We ran r2SCAN+U on BaFe2AmO5 (P4/mmm) and found that its mean Bader basin volume (Ba) is 22.0 Å³, its mean Bader basin volume (Fe) is 9.4 Å³, its mean Bader basin volume (Am) is 16.4 Å³ and its mean Bader basin volume (O) is 12.5 Å³. When Li on Ca's site in CaTa2O(P4O13)(P2O7) (C2/m) is calculated with hybrid DFT (HSE06) (remark: further charges may be stable), the transition level above valence band (0/-1) is 1.10 eV and the transition level below conduction band (0/-1) is 3.72 eV. When LaMgB3O7 (Cmme) is calculated with DFT (r2SCAN), the quadrupole coupling size (Mg) is 11.3 MHz and the highest NQR line (Mg) is 3.05 MHz. We ran DFT (r2SCAN) on SiAs2O5 (Cmc2_1) and found that its net moment is 0.0 μB/atom. We ran DFT (r2SCAN) on Fr3La(AsO4)2 (P-3m1) and found that its hole mass (in the ab plane) is 11 m_e and its hole mass (along c) is 26 m_e. We ran r2SCAN+rVV10 on CuZn(110) on Al-ended Nb2AlC(0001) (211 MAX structure) and found that its work of separation is 2.88 J/m², its work of adhesion (at most twice the metal's surface energy) is 2.88 J/m², its contact angle is 39 degrees and its spacing is 2.16 Å. We ran r2SCAN shifted to the HSE06 gap on LaAcO2Te (I4mm) and found that its refractive index at long wavelengths is 2.41, its electronic permittivity is 5.80, its refractive index at 589 nm is 2.56, its birefringence at long wavelengths is 0.122, its birefringence at 589 nm is 0.183 and its Abbe number is 11. When AgCuZnSnTe4(211) (I-4) is calculated with r2SCAN+rVV10, the surface energy is 0.5 J/m2. We ran r2SCAN+rVV10 on SrPa2Se5 (I4/mcm) and found that its sizes of spin moments (with spin-orbit coupling, Pa) is 0.75 μB and its net spin moment (with spin-orbit coupling) is 1.86 μB per formula unit. We ran r2SCAN+D3(BJ) on C8H6F3NO (P-1) (at 4.5 GPa) and found that its volume is 8 Å³/atom. Experimentally, C8H6F3NO (P-1) at ambient pressure has a volume of 10.30 Å³/atom (150 K, diffraction). We ran PBEsol+DMFT on Mo3W3Si2 (R32) and found that its largest lasting moment of a d shell in the paramagnet is 0.097 μB, its largest instantaneous moment of a d shell is 1.719 μB and its mass enhancement of the quasiparticles is 1.045. We ran hybrid DFT (HSE06) on NaIn3S5 (Pbam) and found that its theoretical least direct gap is 2.26 eV and its theoretical band gap with spin-orbit coupling is 2.21 eV. When Ca3V2Cu2P4 (P-3m1) is calculated with hybrid DFT (HSE06), the theoretical band gap is 0.0 eV. We ran r2SCAN+D3(BJ) on thiourea (CH4N2S) (Pnma) (-1.2% uniaxial strain along [001]) and found that its energy relative to the unstrained cell is 0.112 meV/atom and its uniaxial stress, positive in tension is -0.261 GPa. When Al2B4N5Sb (R3) is calculated with DFT (LDA), the volume is 10 Å³/atom. When MgCdZnHgTe4 (Pmm2) (uniaxial strain ε = -2% along [010]) is calculated with hybrid DFT (HSE06), the theoretical band gap is 1.4 eV. We ran DFT-PBEsol on TiTe3 (P4/mmm) and found that its net moment is 0.5 μB/atom. We ran hybrid DFT (HSE06) on ZrTiSi (I4/mmm) and found that its elastic constant C33 is 302.0 GPa, its elastic constant C44 is 99.47 GPa and its Poisson's ratio (Hill average) is 0.331. We ran DFT (r2SCAN) on K2TlNpO5 (Immm) and found that its field gradient Vzz (K) is -2.66 ×10²¹ V/m², its field gradient's asymmetry (K) is 0.40, its quadrupole coupling size (K) is 3.88 MHz, its highest NQR line (K) is 1.99 MHz, its field gradient Vzz (Tl) is 9.48 ×10²¹ V/m² and its field gradient's asymmetry (Tl) is 0.48. When SnGeSi6 (Pmm2) (+1.5% [010]/[001] shear strain) is calculated with DFT-PBEsol, the lowest optical phonon at the zone centre (negative if imaginary) is 68.27 cm⁻¹. When Ru5Ni6Co (Immm) is calculated with DFT (r2SCAN), the energy of formation is 0.2 eV/atom. We ran r2SCAN+U on FeTe2O5 (Pna2_1) and found that its shear modulus is 29.7 GPa, its Young's modulus is 77.3 GPa, its Poisson ratio is 0.30, its density is 5.40 g/cm³, its hydrostatic bulk modulus is 64.0 GPa and its universal anisotropy index is 0.39. When Y2RuB10 (Pbam) is calculated with DFT (r2SCAN), the shear modulus is 110 GPa, the Young's modulus is 276 GPa, the Poisson ratio is 0.25, the density is 4.79 g/cm³, the hydrostatic bulk modulus is 186 GPa and the universal anisotropy index is 1.7. We ran DFT-PBEsol on Ni2AuIn (P4/mmm) (using the Pd2AuIn cell parameters) and found that its lowest optical phonon at the zone centre (negative if imaginary) is 61.38 cm⁻¹. We ran DFT (LDA) on Sr3CaO4 (Pm-3m) and found that its mean electron mass is 0.49 m_e. We ran r2SCAN shifted to the HSE06 gap on SrNpIrO6 (P-31c) and found that its theoretical onset above band gap is 0.11 eV, its onset of direct absorption at 10 per μm is 2.31 eV, its direct absorption at 589 nm is 8.0 per μm and its efficiency of an ideal solar cell 0.5 μm thick by direct absorption is 24.7 %. We ran DFT (r2SCAN) on Y5SiSe4 (I4/m) and found that its elastic constant (C11) is 165 GPa, its elastic constant (C12) is 42.1 GPa, its elastic constant (C13) is 24.4 GPa, its elastic constant (C33) is 197 GPa, its elastic constant (C44) is 33.4 GPa and its elastic constant (C66) is 47.5 GPa. When SrIr2O6 (P-31m) is calculated with DFT (r2SCAN), the net moment is 0.0 μB/atom. We ran DFT-PBEsol on PdPt5Cu2 (I4/mmm) and found that its density of states within about 0.4 eV of the Fermi level is 1.228 states/eV per atom, its shear modulus (Hill average) is 72.29 GPa, its Young's modulus (Hill average) is 197.6 GPa, its highest zone-centre vibration of the computed cell is 234.9 cm⁻¹, its energy of mixing from Pt3Cu and Pd3Cu in the P4/mmm structure is -14.76 meV/atom and its Poisson's ratio (Hill average) is 0.366. When ScInN2(010) (Pmc2_1) (film 6.1 angstroms in thickness) is calculated with HSE06+BSE, the binding energy of the lowest direct exciton is 0.925 eV and the energy of the lowest bright exciton is 1.993 eV. When a neutral vacancy on the La sublattice (VLa) in cubic perovskite LaAlO3 (lanthanum chemical potential at its upper limit) is calculated with DFT (r2SCAN), the unrelaxed formation energy is 14.47 eV. We ran DFT (r2SCAN) on CuGa5S8 (C2) (remark: signs depend on the cell's orientation) and found that its piezoelectric stress coefficient (e34) is -0.07 C/m² and its piezoelectric stress coefficient (e36) is 0.03 C/m².